DFT results

α-ZnCl2
functional: r2SCAN+rVV10
average volume per atom: 24.0 Å^3/atom
experiment: ZnCl2 (P21/c): volume 25.10 Å³/atom (diffraction)

NaNCO (space group R3m), external pressure of 4 GPa
functional: WC
average volume per atom: 12.8 Å^3/atom
experiment: NaNCO (R3m) at ambient pressure: volume 13.93 Å³/atom (diffraction)

cubic ZnS, external pressure of 3 GPa
functional: CHGNet 0.3.0 (machine-learned potential)
average volume per atom: 19.5 Å^3/atom
experiment: ZnS (F-43m) at ambient pressure: volume 19.09 Å³/atom (diffraction)

AlBNAs (space group R3m), +1.6% biaxial strain in the (10-10) plane
functional: r2SCAN
average volume per atom: 12.7 Å^3/atom

NaPdH (space group Cmcm)
functional: r2SCAN
average volume per atom: 13.7 Å^3/atom

Cs3RbBr4 (space group Pm-3m)
functional: PBE
average volume per atom: 48.9 Å^3/atom

rock-salt LaTe (space group Fm-3m)
functional: PBE+D3(BJ)
average volume per atom: 33.1 Å^3/atom
experiment: volume 32.91 Å³/atom (diffraction)

Ba3TlO (space group Pm-3m)
functional: PBE
average volume per atom: 33.8 Å^3/atom